Simulation summary

GGA-PBE run on L10 PtZn finished: B0 = 175 GPa
GGA-PBEsol run on In (I4/mmm), at 4 GPa finished: B0 = 64 GPa; vs observed: In (tetragonal, I4/mmm) at ambient pressure: bulk modulus 41.1 GPa (298 K)
SevenNet-l3i5 (machine-learned potential) run on TiMoC (R3m) finished: B0 = 190 GPa
r²SCAN run on Pa8Ni6In (R-3) finished: B0 = 112 GPa
GGA-PBEsol run on chalcopyrite CuAlSe2 (I-42d) finished: B0 = 73 GPa; vs observed: bulk modulus 84 GPa (chalcopyrite)
r²SCAN run on YCo2B2 (I4/mmm) finished: B0 = 155 GPa
PET-OMAD-S (machine-learned potential) run on KH (Fm-3m) finished: B0 = 14 GPa; vs observed: bulk modulus 15.6 GPa (powder, high-pressure X-ray diffraction)
PET-OMat-S (machine-learned potential) run on TiTaC (P3m1) (remark: doubtful: the cell is unstable against strain in DFT) finished: B0 = 182 GPa
r2SCAN+rVV10 run on La3TiAu2Bi3 (P63/mcm) finished: B0 = 65 GPa
GGA-PBEsol run on zinc-blende CdS (F-43m) finished: B0 = 61 GPa; vs observed: CdS (hexagonal, P63mc): bulk modulus 59 GPa (293 K, polycrystal average from single-crystal data)
vdW-DF-C09 run on AlPSe4 (I-4) finished: B0 = 30 GPa
r²SCAN run on CoAgAl3 (P3m1) finished: B0 = 126 GPa
r²SCAN run on MnBi (P4/mmm) finished: B0 = 50 GPa
GGA-PBEsol run on Heusler TiCu2In finished: B0 = 139 GPa
GGA-PBE run on YVO3 (Pnma) finished: B0 = 187 GPa
GGA-PBEsol run on HfScN2 (P4/mmm) finished: B0 = 257 GPa
r2SCAN+rVV10 run on hexagonal Bi2Ge2Te5 finished: B0 = 35 GPa
MACE-MPA-0 (machine-learned potential) run on Fe12Pt2SiGe (I4/mmm) finished: B0 = 162 GPa
DFT-LDA run on zinc-blende ZnSe (F-43m) finished: B0 = 72 GPa; vs observed: bulk modulus 62.4 GPa
MACE-MPA-0 (machine-learned potential) run on breithauptite (NiSb) (P6_3/mmc) finished: B0 = 109 GPa
r2SCAN+U run on Co4Cr16O39 (Pmm2) finished: B0 = 233 GPa
r²SCAN run on LaIrGa (Pnma) finished: B0 = 111 GPa
PET-OMAD-S (machine-learned potential) run on fcc Ir (Fm-3m), pressurized to 12 GPa finished: B0 = 418 GPa; vs observed: Ir (Fm-3m) at ambient pressure: bulk modulus 371 GPa (polycrystal, 298 K)
GGA-PBEsol run on L12 TaRh3 finished: B0 = 294 GPa
r²SCAN run on Y3InB (Pm-3m) finished: B0 = 62 GPa
r²SCAN run on PbFCl-type NdSeF finished: B0 = 95 GPa
DFT-LDA run on Ba3Zn2Cd (P-3m1) finished: B0 = 29 GPa
r2SCAN+rVV10 run on Ba6PbSn2 (P-62m) finished: B0 = 24 GPa
r²SCAN run on Ce2SbH3 (P-3m1) finished: B0 = 64 GPa
r²SCAN run on Tl2CdSnTe4 (I-42m) finished: B0 = 23 GPa
PET-OMAD-S (machine-learned potential) run on CdBeSSe (P3m1) finished: B0 = 62 GPa
r²SCAN run on Pd13Te5 (I4/m) finished: B0 = 114 GPa